Computed values

Formula  Symmetry  Case  Theory  Remark  Result  experiment
Ba6SrZrB6O18  R-3  point defect La_Ba  DD-RSH-CAM  -  transition level ε(0/+1) measured from the VBM 6.35 eV; transition level ε(0/+1) measured down from the CBM 1.61 eV  -
Zn3Mg2SeS4  I-4m2  point defect F_S, Wyckoff position 4f (0, 0.5, 0.64), growth conditions most favorable for the defect  r2SCAN with HSE06 band edges  -  defect formation energy of the +1 charge state for EF at the valence band edge -0.73 eV; defect formation energy of the 0 charge state for EF at the valence band edge 2.45 eV; defect formation energy of the -1 charge state for EF at the valence band edge 4.87 eV  -
MnC12N4H8Se2Cl2  P-1  -  r2SCAN+rVV10  -  zz component of the Mn electric-field-gradient tensor in its principal axis system -1.95 ×10²¹ V/m²; asymmetry parameter η of the Mn EFG tensor 0.81; absolute value of the nuclear quadrupole coupling constant of manganese 15.5 MHz; highest Mn NQR frequency 4.24 MHz; zz component of the Se electric-field-gradient tensor in its principal axis system 45.3 ×10²¹ V/m²; asymmetry parameter η of the Se EFG tensor 0.59  -
CaRh4Si2  P42/mnm  -  r²SCAN  -  worst-axis ρ0λ 22.4 ×10⁻¹⁶ Ω m²  -
ZrTlKBr6  P-31c  -  r2SCAN+rVV10  -  formation energy from the elements -1.54 eV per atom  -
Pd2PtMg  P4/mmm  -  HSE06  -  mean atomic volume 15.2 A^3/atom  -
AgSrAsO4  Cmcm  point defect Li_Sr  r2SCAN with HSE06 band edges  further charges may be stable  number of unpaired electrons in the 0 charge state 1; number of unpaired electrons in the -1 charge state 0.00  -
AgLiSe  Pmn2_1  -  r²SCAN  -  hole effective mass along a 0.16 m0; m*h,b 0.60 m0; hole effective mass along [001] 2.2 m0  -
KMgN2H3  Pnma  -  r²SCAN  -  per-atom electron population of the occupied K(3p) states 6.0; centre of gravity of the occupied K 3p states with respect to the top of the valence band -13.41 eV; per-atom electron population of the occupied N(2p) states 4.7; centre of gravity of the occupied N 2p states with respect to the top of the valence band -2.44 eV; per-atom electron population of the occupied H(1s) states 0.4; centre of gravity of the occupied H 1s states with respect to the top of the valence band -5.81 eV  -
PdRb2Cl3F  Amm2  -  r2SCAN+rVV10  -  theoretical lowest direct bandgap 1.82 eV  -
InHf  C2/m  -  r²SCAN  -  zz component of the Hf electric-field-gradient tensor in its principal axis system 12.5 ×10²¹ V/m²; asymmetry parameter η of the Hf EFG tensor 1; absolute value of the nuclear quadrupole coupling constant of hafnium 1016 MHz; highest Hf NQR frequency 194 MHz; zz component of the In electric-field-gradient tensor in its principal axis system -16.2 ×10²¹ V/m²; asymmetry parameter η of the In EFG tensor 0.31  -
Ge5Si3  Cm  +2% biaxial strain in the (010) plane  mBEEF  -  mean atomic volume 22.1 A^3/atom  -
La2RbC6O6N6Cl  P6_3/m  -  r²SCAN  -  zz component of the Rb electric-field-gradient tensor in its principal axis system -7.58 ×10²¹ V/m²; asymmetry parameter η of the Rb EFG tensor 0.00; absolute value of the nuclear quadrupole coupling constant of rubidium 24.5 MHz; highest Rb NQR frequency 12.2 MHz; zz component of the La electric-field-gradient tensor in its principal axis system 3.51 ×10²¹ V/m²; asymmetry parameter η of the La EFG tensor 0.00  -
MnFeAlSi  Pmmm  -  r²SCAN  -  average interband dielectric loss factor ε″ over the 800–2500 nm band 31  -
HfO2–Al2O3–ZrO2 glass (52.5 mol% HfO2, 25 mol% Al2O3, 22.5 mol% ZrO2)  -  -  r2SCAN with HSE06's shift  a learned potential made the glass  theoretical Tauc gap 5.451 eV; index of refraction at 633 nm 1.974  -
Ru2FeScC  P4/mmm  -  r²SCAN  -  d(log moment)/d(log volume) 1.11; bulk modulus 216 GPa  -
InIr2LaN  Cmcm  (0 0 1) surface plane  r²SCAN  -  E_surf 1.38 J/m^2  -
C14H10Br2CuN4  P2_1/c  -  r2SCAN+rVV10  -  magnetic moment 0.00 μB per atom  -
W3Sr on an a-Al2O3 substrate  -  -  r²SCAN  a learned potential made the glass  work function of the metal surface exposed by separating the interface 2.549 eV; unrelaxed W_sep 2.434 J/m^2  -
CdPbBr2I2  C2/m  strained +3.38% in shear between [010] and [001]  LDA  -  lowest zone-center optical phonon frequency (negative if imaginary) 32.24 1/cm  -
Te2Se  R3m  electron transport  HSE06 + spin-orbit coupling  -  thermoelectric power (TEP) at 600 K with doping of 1e+18 per cubic centimetre -245 uV/K; thermoelectric power (TEP) at 600 K with doping of 1e+19 per cubic centimetre -232 uV/K; thermoelectric power (TEP) at 600 K with doping of 1e+20 per cubic centimetre -153 uV/K  -
IrLaSrO6  P-31c  -  r²SCAN  -  worst-axis ρ0λ 95.7 ×10⁻¹⁶ Ω m²; degree of transport spin polarisation 100 %  -
tetraindium tritelluride  Pnnm  based on the r²SCAN-rVV10 crystal structure  B3LYP  -  theoretical E_gap 0.83 eV  band gap = 0.48 eV
CuAu-I ordered GaInAs2  P-4m2  Sn_In-C_As pair, chemically ordered alloy  HSE06  -  pairing energy (isolated defects minus complex) for Fermi level at the valence band maximum 0.31 eV; pairing energy (isolated defects minus complex) for Fermi level in the middle of the gap 0.31 eV; pairing energy (isolated defects minus complex) for Fermi level at the conduction band minimum 0.31 eV; pairing energy (isolated defects minus complex) for neutral pair from neutral constituents 0.94 eV  -
HP1-silicon(IV) sulfide  -  strained +1.2% in shear between [010] and [100]  rev-vdW-DF2  -  directional harmonic mean hole mass ⟨1/mh*⟩⁻¹ 1.391 m0; energy relative to the unstrained structure 0.118 meV/atom; tangential stress 0.147 GPa  -
AcLaO2Te  I4mm  at T = 300 K  r²SCAN  -  lattice component of thermal conductivity (κl) 6.5 W m-1 K-1; isotopically pure lattice thermal conductivity 6.6 W m-1 K-1; lattice contribution to the thermal conductivity with 100 nm grains 4.7 W m-1 K-1; lattice thermal diffusivity 4.1 mm²/s; constant-volume heat capacity 1.58 MJ/(m³ K); anharmonic linewidth/frequency (heat-capacity-weighted, %) 1.5  -
ZnMg2BN3  P6_3/mmc  -  optB86b-vdW  -  theoretical minimum direct energy gap 0.950 eV  -
Al3AgBa2Ge4  P-4m2  -  r²SCAN  -  formation energy from the elements -0.40 eV per atom  -
LiRbBr2  Immm  -  PBEsol  -  lowest zone-center optical phonon frequency (negative if imaginary) 21.58 1/cm; mean electronic dielectric constant ε∞ 2.815; long-wavelength index of refraction (isotropic average) 1.678  -
K2HgN2O6  C2/m  -  r²SCAN  -  in-plane electron effective mass 2.3 m0; conduction-band density-of-states effective mass 2.0 m0; effective density of states for electrons at T = 300 K 7.2e+19 per cm³; energy separation to the next conduction band 0.49 eV; valence-band hole effective mass 3.2 m0; in-plane hole effective mass 2.3 m0  -
Ga8Pt3Ca3  Immm  -  r²SCAN  -  free-carrier plasma energy without interband screening 4.11 eV; minimum unscreened plasma energy over polarizations 3.46 eV; lowest plasmon frequency 13.90 eV; αs (opaque sample) 41 %; visible transmittance T_vis at a film thickness of 10 nm 20 %; energy width ΔE of the hyperbolic window 0.00 eV  -
MgZrAu2  Fm-3m  -  r²SCAN  -  CIE L* 73; a* coordinate in CIELAB color space 3; b* coordinate in CIELAB colour space 12; chroma in the CIE L*a*b* colour space 12  -